[r²SCAN] trigonal K₃CaPu₂O₉ (space group P-3m1): calculated Eg (direct) = 0.76 eV, calculated band gap in the presence of spin-orbit coupling = 0.46 eV
[LAK] scheelite-type barium molybdate(VI): calculated Eg (direct) = 4.53 eV; vs experiment: optical gap = 4.43 eV (at an unstated temperature, by optical absorption, on a single crystal)
[HSE06] alpha-VO(TeO₃): calculated Eg (direct) = 2.73 eV, calculated band gap in the presence of spin-orbit coupling = 2.61 eV
[HSE06] orthorhombic BaCu₃InS₄ (space group Ama2): calculated Eg (direct) = 2.03 eV, calculated band gap in the presence of spin-orbit coupling = 2.03 eV; vs experiment: band gap = 2.02 eV (UV-vis diffuse reflectance)
[HSE06] cubic Fr₂LiGdBr₆ (space group Fm-3m): calculated Eg (direct) = 5.11 eV, calculated band gap in the presence of spin-orbit coupling = 4.87 eV
[r²SCAN] LaAgOTe (space group P4/nmm): calculated Eg (direct) = 2.02 eV
[HSE06] Na2Sn2S3 (space group Cm): calculated Eg (direct) = 1.97 eV, calculated band gap in the presence of spin-orbit coupling = 1.90 eV, calculated direct band gap with SOC = 1.96 eV
[HSE06] trigonal CsLaCdBr₆ (space group P-31c): calculated Eg (direct) = 4.67 eV, calculated band gap in the presence of spin-orbit coupling = 4.55 eV, calculated direct band gap with SOC = 4.55 eV
[GW (G0W0 from r²SCAN)] monoclinic PbTi₃O₇ (space group P2₁/m): calculated Eg (direct) = 4.08 eV, Z factor at the valence band edge = 0.75, QP weight at the CBM = 0.73, calculated band gap in the presence of spin-orbit coupling = 3.71 eV, calculated direct band gap with SOC = 4.08 eV
[HSE06] monoclinic La₂ZnPdO₆ (space group P2₁/c): calculated Eg (direct) = 2.95 eV, calculated band gap in the presence of spin-orbit coupling = 2.90 eV
[HSE06] tetragonal SrCuNb₂O₆F (space group I-4m2): calculated Eg (direct) = 1.43 eV, calculated band gap in the presence of spin-orbit coupling = 1.28 eV, calculated direct band gap with SOC = 1.41 eV
[HSE06] ZnIn2Te4 (space group I-4): calculated Eg (direct) = 1.69 eV, calculated band gap in the presence of spin-orbit coupling = 1.38 eV; vs experiment: smallest direct gap = 1.87 eV (reflectivity), band gap = 1.4 eV (indirect, photoconductivity)